Mn$_{2}$RuIr$_{6}$ in P$\bar{1}$, No. 2
functional: r2SCAN meta-GGA
atomic volume: 14 Å³/atom

Y$_{2}$MnCo$_{2}$ in Immm, No. 71
functional: r2SCAN meta-GGA
atomic volume: 19 Å³/atom

beta-CuCNS in P6$_{3}$mc, No. 186
functional: PET-OMat-S (machine-learned potential)
atomic volume: 18 Å³/atom
observed: CuCNS (Pbca): volume 16.53 Å³/atom (diffraction)

MgTiRhTl in F$\bar{4}$3m, No. 216
functional: r2SCAN meta-GGA
atomic volume: 17 Å³/atom

LiV$_{54}$ in P4/mmm, No. 123, nonmagnetic calculation
functional: r2SCAN meta-GGA
atomic volume: 13 Å³/atom

RbTaBr$_{3}$ in P6$_{3}$/mmc, No. 194
functional: DFT (PBEsol)
atomic volume: 29 Å³/atom

Ta2Ru5ZnB2 in P4/mbm
functional: r2SCAN meta-GGA
atomic volume: 13 Å³/atom

Ra3InS4Cl in I4/mcm
functional: r²SCAN+rVV10
atomic volume: 30 Å³/atom